NaInSe₂ (space group R3̄m) | HSE06@PBE | calculated band gap: 1.80 eV
zincblende aluminium phosphide (space group F4̄3m), under biaxial strain of -0.8% in the (110) plane | GW (G0W0 from LDA) | calculated smallest direct gap: 4.018 eV; vs observed: unstrained AlP (F-43m): smallest direct gap = 3.62 eV (experimental value from Madelung's handbook)
aluminum orthoborate (AlBO₃) (space group C2/c) | r²SCAN | density: 3.81 g/cm³ | energy above competing phases: 50 meV/atom | cohesive energy: 6.57 eV/atom
elemental silver (Ag) | GGA-PBEsol | bulk modulus: 120 GPa; vs observed: bulk modulus = 104 GPa (fcc)
VTcI₆ (space group Cc) | a study of an altermagnet's splitting in HSE06 (with r2SCAN+rVV10's k-mesh correction) (remark: from a coarse k-mesh) | mean altermagnetic splitting in HSE06: 0.091 eV
tungsten disulphide (WS₂) (space group P6₃/mmc), 2D sheet, 1L | rev-vdW-DF2 | cleavage energy: 0.41 J/m²
FrFeF₃ (space group C2/c), bands: r2scan | constrained RPA (on r2SCAN's bands without spin) | repulsion U in the frontier d bands by constrained RPA: 7.7 eV | Hund's coupling J in the frontier d bands by constrained RPA: 0.61 eV | ratio U/W of the frontier d bands by constrained RPA: 2.33
WS₂ grown at 1025 °C with anion share 1, incorporating 25% MoS₂ and 10^17.5 titanium atoms per cm³ | VASP (PBEsol) | acceptor level: 0.238 eV | supersaturation: -0.508 eV